Simulation summary

CsK3F4 (Pm-3m, no. 221)
functional: DFT-PBEsol
mean electronic dielectric constant ε∞: 2.128
isotropically averaged linear thermal expansion coefficient (TEC) at 300 K: 38.85 ×10⁻⁶ K⁻¹
average Grüneisen parameter at 300 K: 1.884
isobaric heat capacity Cp at T = 300 K: 204.32 J/(mol K)
third-law entropy at 298.15 K: 317.36 J/(mol K)
long-wavelength index of refraction (isotropic average): 1.459

cubic strontium fluoride (SrF2)
functional: PET-OMAD-S (machine-learned potential)
lowest optical-branch frequency at the BZ center (negative for an imaginary mode): 212.5 1/cm
isotropically averaged linear thermal expansion coefficient (TEC) at 300 K: 18.93 ×10⁻⁶ K⁻¹
average Grüneisen parameter at 300 K: 1.762
isobaric heat capacity Cp at T = 300 K: 70.20 J/(mol K)
third-law entropy at 298.15 K: 82.92 J/(mol K)
experiment: linear thermal expansion coefficient = 18.4 10⁻⁶/K (fluorite, 300 K), Grüneisen parameter = 1.62 (fluorite, thermal expansion data), heat capacity = 70 J/(mol K) (298 K), standard entropy = 82.13 J/(mol K) (298 K)

GaAlN2 (P4/mmm)
functional: PET-OMAD-S (machine-learned potential)
third-law entropy at 298.15 K: 60.04 J/(mol K)

half-Heusler magnesium silver antimonide (MgAgSb)
functional: PET-OMAD-S (machine-learned potential)
isotropically averaged linear thermal expansion coefficient (TEC) at 300 K: 19.78 ×10⁻⁶ K⁻¹
average Grüneisen parameter at 300 K: 2.076
isobaric heat capacity Cp at T = 300 K: 74.76 J/(mol K)
third-law entropy at 298.15 K: 121.50 J/(mol K)
experiment: linear thermal expansion coefficient = 21 10⁻⁶/K (300 to 693 K, high-temperature powder X-ray diffraction)

CuPt (P-6m2)
functional: DFT-PBEsol
third-law entropy at 298.15 K: 74.40 J/(mol K)

NaAgTe (P4/nmm, no. 129)
functional: r2SCAN+rVV10, quasi-harmonic to first order, at constant pressure, with the electrons' part, if any
r2SCAN-calculated heat capacity Cp at 300 K: 77.4 J/(mol K)

PbThSe (P4/nmm, no. 129)
functional: PET-MAD, harmonic, on a structure that the potential relaxed and DFT didn't
MLIP ratio of the top to the bottom of the first phonon gap (1 if gapless): 1
MLIP zero-point energy E_ZPE: 18.0 meV/atom
vibrational entropy at 298 K by a learned potential: 139.5 J/(mol K)

Ca2Pd2Cd (Immm, no. 71), element: Cd
functional: r2SCAN, harmonic
edge wavenumber ratio ν_high/ν_low for the first gap in the r2SCAN lattice vibration spectrum (1 in the absence of a gap): 1
zero-point energy (r2SCAN): 22.9 meV/atom
vib. entropy (298 K, r2SCAN): 202.5 J/(mol K)
mean vibration frequency of cadmium atoms with the r²SCAN meta-GGA: 104 1/cm
⟨F⟩_Cd (r²SCAN): 88 N/m
r2SCAN rms vibrational amplitude of Cd per Cartesian direction at 0 K: 0.0426 angstrom

beta1-NiZn (P4/mmm)
functional: DFT-PBEsol
lowest optical-branch frequency at the BZ center (negative for an imaginary mode): 224.7 1/cm
isotropically averaged linear thermal expansion coefficient (TEC) at 300 K: 12.95 ×10⁻⁶ K⁻¹
average Grüneisen parameter at 300 K: 1.974
isobaric heat capacity Cp at T = 300 K: 48.08 J/(mol K)
third-law entropy at 298.15 K: 60.80 J/(mol K)

LaPrAl2 (Fm-3m)
functional: a learned potential, harmonic, at constant volume, on a structure that the potential relaxed and DFT didn't
harmonic heat capacity at 298 K by a learned potential: 94.8 J/(mol K)

pyrite-type NiAs2 (Pa-3)
functional: DFT-PBEsol
lowest optical-branch frequency at the BZ center (negative for an imaginary mode): 103.9 1/cm
isotropically averaged linear thermal expansion coefficient (TEC) at 300 K: 9.565 ×10⁻⁶ K⁻¹
average Grüneisen parameter at 300 K: 1.556
isobaric heat capacity Cp at T = 300 K: 70.47 J/(mol K)
third-law entropy at 298.15 K: 86.97 J/(mol K)

LuTi2Se4 (C2/m, no. 12), double counting: fixed, kelvin: 600
functional: PBEsol+DMFT at 600 K with a fixed double counting
proportion of states on the magnetic ions at the poorer edge of the DMFT band gap, defined as 0 if the gap is absent or set by a broad band: 0.0 %
electronic heat capacity coefficient by DMFT: 34.3 mJ/(mol K²)